Formula  Symmetry  Case  Theory  Remark  Result  expt.
Pt3TiTeSe7  Cm  sheet, N = 2 layers  rev-vdW-DF2  doubtful: the gap is so narrow that the bands may be crossed or inverted  calculated VBM–CBM gap 0.03 eV  -
NaLiCoCl4  C2  -  r²SCAN+U+rVV10  -  E_hull 64 meV/atom; mass density 2.46 g/cm^3  -
Ag5GeTe6  C2/m  -  r²SCAN+rVV10  -  absorption cross section per unit volume of a small sphere in water from 400 to 700 nm 23 μm²/μm³; absorption cross section per unit volume of a small sphere in water from 700 to 1350 nm 5.9 μm²/μm³  -
SrCa5Mn4Ga2O16  Pm  -  r²SCAN+U  -  calculated insulating-spin bandgap 3.27 eV  -
LaGdO2I2  P4mm  -  r²SCAN+rVV10  -  electron occupation of the 4f subshell per gadolinium atom 7.1; VBM-referenced center of mass of the occupied Gd 4f partial DOS -3.47 eV; electron occupation of the 2p subshell per oxygen atom 4.8; VBM-referenced center of mass of the occupied O 2p partial DOS -2.47 eV; electron occupation of the 5p subshell per iodine atom 5.3; VBM-referenced center of mass of the occupied I 5p partial DOS -1.27 eV  -
ZnV2O6  C2  ε_[100] = -2%, uniaxial  DFT (PBEsol)  doubtful  uniaxial stress (tension positive) 0.055 GPa  -
Cu2BeSiTe4  I-4  -  r²SCANh  -  calculated VBM–CBM gap 1.39 eV  -
Ba2Fe3O6(O2)  I-42m  -  HSE06 hybrid DFT  -  calculated direct band gap 3.15 eV; mass density 3.91 g/cm^3; formation energy ΔEcp relative to the most competing phases 4 meV/atom  -
Ti2CuZn3  Pmm2  -  r2SCAN meta-GGA  -  average volume per atom 14.6 Å3/atom  -
C14H11LiO4  P-1  N_{O} center, Wyck. 2i, x/a = 0.47, y/b = 0.93, z/c = 0.12  r²SCAN+rVV10 with HSE06 band edges  -  (0/−) thermodynamic transition level above the valence band edge 2.17 eV; (0/−) thermodynamic transition level below the conduction band edge 2.27 eV  -
Bi2Ti2O7  C2/m  -  r2SCAN meta-GGA  -  pressure coefficient dω/dp of the highest optical phonon -4.6 cm-1/GPa; mode Grüneisen parameter γ of the highest optical phonon -0.17; lowest mode Grüneisen parameter γi, excluding modes below 50 cm-1 -7.6; bulk modulus B 30 GPa  -
Ba2CoIr  R3m  -  r²SCAN with spin–orbit coupling  -  MAE per unit volume 2.03 MJ/m³; anisotropy energy E_ani 1.7 meV per magnetic atom; anisotropy field 25 T; hardness parameter κ 7.71; spin contribution to the magnetization 0.21 T  -
Rh(111) on a ScPO4(100) substrate  -  -  r²SCAN+rVV10  -  interfacial distance 2.05 angstrom  -
BaYAuTe2S  Cmcm  -  HSE06 hybrid DFT  -  calculated direct band gap 1.69 eV; calculated Eg (with SOC) 1.22 eV; calculated Eg^dir (with SOC) 1.58 eV  -
Si2ON2  Cmc21  -  r2SCAN meta-GGA  signs depend on the cell's orientation  purely electronic Pockels coefficient r23 -0.35 pm/V; purely electronic Pockels coefficient r42 -0.34 pm/V; purely electronic Pockels coefficient r51 -0.20 pm/V; purely electronic Pockels coefficient r13 -0.23 pm/V  -
Ta4W3Pd  Pmmm  -  r2SCAN meta-GGA  -  electronic density of states at the Fermi level N(EF) 0.76 per eV per atom  -
pyrochlore Hg2Ru2O7  -  -  r2SCAN meta-GGA  -  average volume per atom 12.2 Å3/atom  volume 12.06 Å³/atom (293 K, diffraction)
Zr3NiPt2Zn3  P-62m  -  r2SCAN meta-GGA  -  (ρλ)_max (worst transport axis) 20.5 ×10⁻¹⁶ Ω m²  -
Ta6Ni7Sn7  R3  (14-50) slab, NSP calculation  r2SCAN meta-GGA  -  γ_surf 1.88 J/m^2  -
P-3m1 PtSe2(0001) on Pm-3m SrTiO3(100)  -  -  r²SCAN+rVV10  this method failed a lab check: work of separation  interface separation energy 0.44 J/m^2  -
CaCo2(PO4)2  C2/c  -  r²SCAN+U  -  effective electron mass in the a direction 7.5 m_e; b-axis electron effective mass 41 m_e  -
Ca3AlP3  Pnma  La_{Ca} center, 4c (0.07, 0.25, 0.1)  r²SCAN with HSE06 band edges  -  (+/0) thermodynamic transition level above the valence band edge 1.54 eV; (+/0) thermodynamic transition level below the conduction band edge 0.02 eV  -
orthorhombic Ti3Sn  -  under +3.38% shear between [100] and [010]  r2SCAN meta-GGA  -  calculated VBM–CBM gap 0.00 eV  -
RbTl2PuF6  P21/c  -  r²SCAN+U  -  average volume per atom 21.7 Å3/atom  -
Sr2Rh3PdSb4  P-4m2  -  r2SCAN meta-GGA  -  mean Sr Bader volume 18.9 Å3; mean Rh Bader volume 22.4 Å3; mean Pd Bader volume 21.5 Å3; mean Sb Bader volume 24.5 Å3  -
Ba2Nb5O9  P4/mmm  -  r2SCAN meta-GGA  -  ħω_p 3.05 eV; rms Fermi velocity ⟨v_F²⟩^(1/2) 5.75 ×10⁵ m/s; ρ0λ product 30.5 ×10⁻¹⁶ Ω m²; ħω_p,min 1.18 eV; ωp,max 3.65 eV; figure of merit ρλ along the optimal transport axis 21.6 ×10⁻¹⁶ Ω m²  -
Ca3Rh2Cu  P4/mmm  -  r2SCAN meta-GGA  -  imaginary part of the dielectric constant due to interband transitions at 3 eV 4.7; imaginary part of the dielectric constant due to interband transitions at 5 eV 6.5  -
Sr2Ca2Ni3C5  C2/m  -  r2SCAN meta-GGA  -  Sr 4d partial density of states at the Fermi level per eV per Sr atom 0.21; Ca 3d partial density of states at the Fermi level per eV per Ca atom 0.18; Ni 3d partial density of states at the Fermi level per eV per Ni atom 0.25; C 2p partial density of states at the Fermi level per eV per C atom 0.12  -
EuTiO3Br  C2/m  -  r2SCAN meta-GGA  -  hole effective mass along [010] 2.4 m_e; effective hole mass along a direction tilted 17° from the normal to the a–b plane 3.5 m_e; hole effective mass at 17 degrees from the crystallographic a direction 9.0 m_e  -
AgMg2InSe4  I-42m  V_{In} center  r²SCAN+rVV10 with HSE06 band edges  further charges may be stable  number of unpaired electrons in the +2 charge state 1; number of unpaired electrons in the +1 charge state 0.00; number of unpaired electrons in the 0 charge state 1; number of unpaired electrons in the -1 charge state 2; number of unpaired electrons in the -2 charge state 1; number of unpaired electrons in the -3 charge state 0.00  -
HfAgAuZn  F-43m  -  r2SCAN meta-GGA  -  rigidity modulus 24.2 GPa; modulus of elasticity in tension 68.8 GPa; negative ratio of transverse to axial strain 0.42; mass density 13.2 g/cm^3; modulus of hydrostatic compression 142 GPa; elastic anisotropy index Aᵁ 13  -
LiSr3SbO6  R-3c  -  r2SCAN meta-GGA  -  average volume per atom 14.1 Å3/atom  -